First-principles data

In the lab, PtSi (Pnma) shows a work function of 5.4 eV (approximate mid-value of reported values). rev-vdW-DF2 gives the (0 0 1) surface of orthorhombic platinum silicide (film thickness 8.9 Å) a work function of 4.99 eV.

r²SCAN, averaged at 300 K predicts that lanthanum stannate pyrochlore has a mean hole mass of 1.97 mₑ.

r2SCAN gives Ag₄Ca₇Si₄ (Immm) a density of 3.71 g/cm³, an energy above competing phases of 22 meV/atom, a cohesive energy of 3.43 eV/atom and a states at Fermi level of 0.39 per eV per atom.

r²SCAN+rVV10 gives Co₂YSi₂ (I4/mmm) a net magnetic moment of 0.00 μB per atom.

Experimentally, MoS2 (R3m) has a density of 5.0098 g/cm³ (3R, single crystal). r²SCAN+D4 gives 3R-molybdenum(IV) sulfide (R3m) a density of 4.89 g/cm³ and an energy above competing phases of -256 meV/atom.

r2SCAN gives BaLaCuO₅B (P4bm) a density of 6.12 g/cm³, an energy above competing phases of -18 meV/atom and a cohesive energy of 6.09 eV/atom.

In the lab, TiC (Fm-3m) shows a volume of 10.13 Å³/atom (diffraction). r2SCAN gives TiC (P63/mmc) a volume of 10.7 Å³ per atom.

r2SCAN predicts that α-silver difluoride has a largest altermagnetic splitting of 0.16 eV, a mean altermagnetic splitting of 0.030 eV and a lead of the best altermagnetic order over the best other of 1.6 meV per magnetic atom.

r²SCAN+U predicts that PtMnRb₂F₆ (I4/mmm) has a theoretical band gap of 2.01 eV.

r2SCAN gives OsRb₂O₄ (P6̄2m) a density of 5.67 g/cm³ and a cohesive energy of 4.52 eV/atom.

r2SCAN predicts that LuCs₂F₅ (Amm2) has a density of 5.44 g/cm³ and a cohesive energy of 4.89 eV/atom.

r²SCAN+rVV10 gives BiPbCsS₃ (P2₁/m) a density of 6.15 g/cm³, an energy above competing phases of 2 meV/atom and a cohesive energy of 3.46 eV/atom.